r2SCAN+SOC run on ordered Cd0.4Hg0.6Se in R3m finished: V/N = 29.1 A^3/atom
HSE06 run on Sn3PbSe2Te2 in Fmm2 finished: V/N = 31.2 A^3/atom
r2SCAN+rVV10 run on SrAg2SiS4 in I-42m finished: V/N = 21.5 A^3/atom
SevenNet-0 (machine-learned potential) run on RbPtO6Cl in P312, [0001] axis strained uniaxially by -1% finished: V/N = 15.3 A^3/atom
r2SCAN+rVV10 run on AuZn2Bi in P63/mmc finished: V/N = 21.7 A^3/atom
HSE06+D3 run on CsAgCdTe2 in Pnma finished: V/N = 31.4 A^3/atom
r2SCAN+rVV10 run on Rb2Cu(O2)Cl4 in I4/mmm finished: V/N = 25.6 A^3/atom
r2SCAN run on KAu2Cd3 in P6/mmm finished: V/N = 24.7 A^3/atom
HSE06 run on ordered Sr0.5Ca0.5O in R-3m, +2% biaxial strain parallel to (0001) finished: V/N = 16.0 A^3/atom
r2SCAN+U run on TlCeBr4 in C2/c finished: V/N = 38.2 A^3/atom
optB88-vdW run on ZrNb3C4 in Pm-3m finished: V/N = 11.8 A^3/atom
mBEEF run on ordered Ga0.5Al0.5O in R-3m, [1-100] axis strained uniaxially by +1.2% finished: V/N = 10.5 A^3/atom
r2SCAN+rVV10 run on Sn5Te7 in C2/m finished: V/N = 32.5 A^3/atom
r2SCAN run on HfTaNi2Ge4 in P4mm finished: V/N = 15.2 A^3/atom
optB86b-vdW run on hexagonal close-packed osmium finished: V/N = 14.1 A^3/atom [measured: volume = 13.99 Å³/atom (diffraction)]
r2SCAN run on Sn5CdTe6 in C2/m, [010] axis strained uniaxially by +3% finished: V/N = 31.9 A^3/atom
PBEsol run on LiNbFe2P2 in Pmma finished: V/N = 12.5 A^3/atom
B3PW91 run on ordered FrMg0.5Zn0.5I3 in P-3m1 finished: V/N = 43.7 A^3/atom
r2SCAN+rVV10 run on Cs3Ge2Br4Cl3 in Imm2 finished: V/N = 34.0 A^3/atom
PBEsol run on ordered Ta2In0.5Ga0.5 in C2/m, -1% biaxial strain parallel to (001) finished: V/N = 17.5 A^3/atom
r2SCAN run on Cu2Cr3TaS8 in Pm finished: V/N = 17.9 A^3/atom
PET-OMat-S (machine-learned potential) run on HfInTe2 in R-3m finished: V/N = 33.5 A^3/atom
r2SCAN run on Li2ZnN2H2 in Pbcn finished: V/N = 8.5 A^3/atom
r2SCAN+rVV10 run on ordered Mg0.5Cd0.5Se in R3m finished: V/N = 27.2 A^3/atom
r2SCAN+rVV10 run on Sc6OsTe2 in P-62m finished: V/N = 22.0 A^3/atom [measured: volume = 21.63 Å³/atom (diffraction)]
r2SCAN run on K2SnF4 in Fdd2 finished: V/N = 20.4 A^3/atom
PET-OMAD-S (machine-learned potential) run on ordered RbNaSe0.5Te0.5 in P4mm finished: V/N = 33.4 A^3/atom
r2SCAN run on 4H-silicon carbide finished: V/N = 10.3 A^3/atom [measured: SiC (R3m): volume = 10.36 Å³/atom (diffraction)]
PET-OMat-S (machine-learned potential) run on Hf in Im-3m finished: V/N = 22.2 A^3/atom [measured: Hf (P63/mmc): volume = 22.35 Å³/atom (diffraction)]
r2SCAN run on Cr3Te2S2 in C2/m finished: V/N = 21.6 A^3/atom
r2SCAN+rVV10 run on Pt3Te26 in C2/m finished: V/N = 32.2 A^3/atom
PET-OMAD-S (machine-learned potential) run on Ga2Al2N3As in Cm finished: V/N = 13.4 A^3/atom